Simulation summary

With r²SCAN, we obtain for Pd5ZnAs [P4/mmm] a B0 of 164 GPa.
With HISS, we obtain for MoAu5 [P-62m, No. 189] a frequency of the lowest Γ-point optical mode (negative values denote imaginary frequencies) of 48.86 cm⁻¹.
With r2SCAN+rVV10, we obtain for C11H14ClNO [P-1, No. 2] a number of electrons in occupied 2p states per C atom of 2.8, a carbon 2p band centre (filled states only, valence band top at zero) of -4.40 eV, a number of electrons in occupied 1s states per H atom of 0.7, a hydrogen 1s band centre (filled states only, valence band top at zero) of -4.89 eV, a number of electrons in occupied 2p states per O atom of 4.7 and an oxygen 2p band centre (filled states only, valence band top at zero) of -2.40 eV.
Calculations on holes in PbSnTe2 [P4/mmm] with r2SCAN with spin–orbit coupling (remark: The undoped crystal's own electrons and holes change the coefficient by 10 μV/K or more up to 10¹⁹ per cm³ at 300 K, up to 10¹⁹ at 600 K and up to 10²⁰ at 900 K, and the second set's often at heavier doping and lower temperature too. Those values hang on the gap, and on giving electrons and holes the same relaxation time. r2SCAN usually makes a gap too narrow. HSE06 gives these bands a gap of 0.04 eV) yield a thermopower at 900 K for a doping level of 1e+19 cm⁻³ of 65 μV/K, a thermopower at 900 K for a doping level of 1e+20 cm⁻³ of 177 μV/K and a thermopower at 900 K for a doping level of 1e+21 cm⁻³ of 104 μV/K.
With r²SCAN, we obtain for MgO [P63mc, No. 186] (absolute temperature 300 K) a median mean free path of heat carriers of 58 nm, a median group velocity vg of the heat carriers of 4.7 km/s and a κ-weighted median phonon relaxation time of 11 ps.
Calculations on p-type carriers in CaTi2O5 [Pmmn, No. 59] with r2SCAN with spin–orbit coupling yield a thermopower at 900 K for a doping level of 1e+18 cm⁻³ of 865 μV/K, a thermopower at 900 K for a doping level of 1e+19 cm⁻³ of 666 μV/K, a thermopower at 900 K for a doping level of 1e+20 cm⁻³ of 468 μV/K and a thermopower at 900 K for a doping level of 1e+21 cm⁻³ of 272 μV/K.
With r²SCAN, we obtain for PdSn3 on InAlAs2(001) an interfacial energy per unit area (γ_int) of 0.58 J/m².
Calculations on HfTiSe4 [P2/m, No. 10] (under biaxial strain of -1% in the (100) plane) with r²SCAN yield a computed electronic band gap of 0.00 eV.
With r²SCAN, we obtain for Ca2Nd2TeSe3 [I4/mmm] a B0 of 61 GPa.
In the lab, InPO4 (Cmcm) shows a bulk modulus of 97 GPa (powder, synchrotron XRD in a diamond anvil cell). In the lab, InPO4 (orthorhombic, Cmcm) shows a density of 4.9 g/cm³ (298 K). With r²SCAN, we obtain for InPO4 [I41/amd, No. 141] a modulus of elasticity in shear of 67.1 GPa, a modulus of elasticity of 177 GPa, a Poisson ratio of 0.32, a volumetric mass density of 5.28 g/cm^3, a bulk modulus of 151 GPa and a universal anisotropic index of 1.8.
With r²SCAN, we obtain for YMn2S4 [P-1, No. 2] a me* of 2.00 m_e.
Calculations on Tl2AgSn3S8 [R3m, No. 160] with r2SCAN+rVV10 yield a computed electronic band gap of 0.00 eV.
Calculations on PdAuO2 [P63/mmc] with r²SCAN yield an Au–O nearest-neighbor distance of 2.02 angstrom and a Pd–O nearest-neighbor distance of 2.11 angstrom.
Calculations on NaNi2Mo2O10H3 [C2/m, No. 12] with r2SCAN+U shifted to the HSE06 gap yield a lowest photon energy with direct absorption coefficient α_dir ≥ 1 μm⁻¹ of 4.56 eV, a computed energy difference ΔE (absorption onset minus band gap) of 0.12 eV, a lowest photon energy with direct absorption coefficient α_dir ≥ 10 μm⁻¹ of 4.80 eV, a direct optical absorption coefficient α at λ = 589 nm of 0.00 per μm and a photovoltaic efficiency limit of a 0.5 μm film from direct optical transitions of 0.0 %.
Calculations on Zr5Ge4 [P41212, No. 92] with r²SCAN yield a ΔEf of -0.92 eV/atom.
Calculations on La2ScAl2 [P4/mbm, No. 127] with r²SCAN yield a B0 of 50 GPa.
With r2SCAN+rVV10, we obtain for Fm-3m LaSe(100) on P6/mmm NbB2(10-11), fit 2 an interface separation energy of 1.99 J/m², a shortest nearest-neighbor distance across the interface of 2.57 angstrom and a contact potential across the interface of -2.11 eV.
Calculations on Al on Hf's site next to Zr on Hf's site in monoclinic HfO2 [P21/c] with HSE06 yield an E(-1/0) - E_VBM of 0.82 eV and an E_CBM - E(-1/0) of 4.87 eV.
Calculations on Na2Pt(OH)6 [P-3, No. 147] with r2SCAN+rVV10 yield a centroid of the Na-projected phonon DOS of 210 cm⁻¹, a centroid of the Pt-projected phonon DOS of 178 cm⁻¹, a centroid of the O-projected phonon DOS of 438 cm⁻¹ and a centroid of the H-projected phonon DOS of 1709 cm⁻¹.
In experiments on NaMgH3 (Pnma), the volume is 11.39 Å³/atom (diffraction). Calculations on orthorhombic perovskite NaMgH3 with r²SCAN yield a volume of 11.0 Å³/atom.
Calculations on SeS [P1, No. 1] with GLLB-SC yield a computed electronic band gap of 2.93 eV.
Calculations on Y3In3Al2 [Cmcm, No. 63] with r²SCAN yield a L* (CIELAB colour) of 77, an a* (CIELAB colour) of 1, a color parameter b* of 2 and a C* (CIELAB color) of 2.
Calculations on Cs6Rb2HfSnO8 [Pc, No. 7] with r²SCAN yield a ΔEf of -1.93 eV/atom.
Calculations on ZrMo2Se8 [P-3m1] with HSE06+D3(BJ) yield a computed smallest valence-to-conduction band gap at the same k-point of 0.576 eV.
With r2SCAN+rVV10, we obtain for K2In2BiAs [P4mm, No. 99] a volumetric mass density of 4.81 g/cm^3, an E_hull (compound itself excluded from the hull) of 121 meV atom⁻¹, a cohesive energy of the solid of 2.50 eV/atom and an electronic density of states at the Fermi level N(EF) of 0.29 per eV per atom.
With HSE06, we obtain for the (100) surface of RbK2PtO4 [I-4m2] (12.7 Å film) (remark: doubtful: it includes the strain energy of another functional's geometry) a γ_surf of 0.43 J/m².
With r2SCAN+rVV10, we obtain for the Pmmn CuTe(001)/Amm2 BaTiO3(100) interface (remark: this method failed a lab check: work of separation) an interface separation energy of 0.42 J/m².
With HSE06, we obtain for Ta3In [P4/mmm, No. 123] an elastic Debye temperature θD of 303.4 K.
With AM05+SOC, we obtain for rocksalt YSb [Fm-3m, No. 225] a density of states N(E) averaged over approximately EF ± 0.2 eV of 0.154 states/eV per atom.
With r²SCAN, we obtain for CrN2 [P-6m2] a largest component of the Pockels tensor of 0.57 pm/V, a maximum electro-optic figure of merit n³r of 54.3 pm/V and a highest n³r normalized by the relative permittivity in the field direction of 2.56 pm/V.
With HSE06, we obtain for CsPbAsBr6 [P312, No. 149] a computed Eg^dir of 3.64 eV, a computed band gap including spin-orbit coupling of 3.34 eV and a computed lowest direct bandgap including spin-orbit interaction of 3.41 eV.
With r2SCAN+rVV10, we obtain for La3Ni2Si2N3 [I4/mmm] a modulus of elasticity in shear of 74 GPa and a modulus of elasticity of 190 GPa.